When lead tetrafluorostannate (PbSnF4) (space group P21/m) is calculated with r²SCAN, the volume per atom is 16.6 Å³/atom.
When Ag2Hg2Cl3Br (space group Pmm2) is calculated with MACE-MPA-0 (machine-learned potential) (remark: doubtful: it relaxed to a cell whose proportions differ from the given one's by over 8%), the enthalpy of formation is -0.44 eV/atom.
We ran r²SCAN+rVV10 on Lu2PBr2 (space group P-3m1) and found that its volume per atom is 25.1 Å³/atom.
We ran PBE on an isolated sheet of ordered PtS0.5Te0.5 (space group R3m) (3L) and found that its DOS within ~0.2 eV of EF is 0.519 states/eV per atom.
When InAlPSb (space group P3m1) is calculated with PBEsol, the C44 is 22.63 GPa, the Voigt-Reuss-Hill Poisson ratio ν_VRH is 0.290, the Vickers hardness HV from an empirical formula is 4.336 GPa, the polycrystalline longitudinal sound velocity is 4.648 km s⁻¹, the speed of sound (shear waves, polycrystal) is 2.528 km s⁻¹ and the Debye temperature from elastic wave velocities is 279.1 K.
We ran r²SCAN on ordered PaGe2.25Si0.75 (space group P4/mmm) and found that its density is 9.19 g/cm^3, its energy above the lowest-energy combination of other phases is 27 meV atom⁻¹, its energy of cohesion is 5.03 eV/atom and its DOS at EF is 0.61 per eV per atom.
When carobbiite (potassium fluoride) is calculated with PBEsol, the a is 5.290 Å, the density is 2.607 g/cm^3, the mean NN distance is 2.645 Å and the mean K–neighbor distance (6 nearest neighbors) is 2.645 Å. In experiments on it, a = 5.347 Å (298 K) and the density is 2.481 g/cm³ (cubic).
We ran PET-OMAD-S (machine-learned potential) on wurtzite ZnO (space group P63mc) (remark: without LO-TO splitting) and found that its highest phonon wavenumber at q = 0 (without LO–TO splitting) is 524 1/cm. Experimentally, it has a highest zone-centre phonon of 552 cm⁻¹ (the silent B1 mode, at 10 K, by inelastic neutron scattering, on a single crystal).
We ran r²SCAN+rVV10 on TiAuAl (space group P63/mmc) and found that its enthalpy of formation is -0.55 eV/atom.
When Ba2BiCoO6 (space group I4/mmm) is calculated with HSE06, the enthalpy of formation is -1.80 eV/atom.
When Sr2InSbO6 (space group P21/c) is calculated with r²SCAN, the density is 6.30 g/cm^3, the energy above the lowest-energy combination of other phases is -57 meV atom⁻¹ and the energy of cohesion is 4.98 eV/atom. As measured, Sr2InSbO6 (cubic, Fm-3m) has a density of 6.34 g/cm³.
When hexagonal BaVSe3 is calculated with r²SCAN, the enthalpy of formation is -1.46 eV/atom.